Formula; Space group; Case; experimental value; Theory; Remark; Result
Mg₂NbN₃; C2/c; vanadium replacing Mg; -; r²SCAN with HSE06 band edges; further charges may be stable; "relaxation energy (hole capture at charge +1) 0.51 eV; mean phonon energy (hole capture at charge +1) 73 meV; lower bound on the Huang Rhys factor (hole capture at charge +1) 7.0"
Li₃DyBi₂S₆; C2/m; -; -; r2SCAN meta-GGA; -; formation energy -1.27 eV per atom
BaMn2Sb2; I4/mmm; +2% uniaxial strain along [100]; unstrained BaMn2Sb2 (tetragonal ThCr2Si2-type, I4/mmm): ordered moment 3.83 μB (single crystal, for Mn, 6 K, single-crystal neutron diffraction); PBEsol+SOC; not the ground state; "density of states within about 0.2 eV of the Fermi level 0.873 states/eV per atom; largest spin moment on one atom 3.396 μB; largest orbital moment on one atom, in size 0.051 μB"
TaCo2Al; Fm-3m; Zn substituting for Co, 1 in 16; -; r2SCAN meta-GGA; -; substitution energy 1.40 eV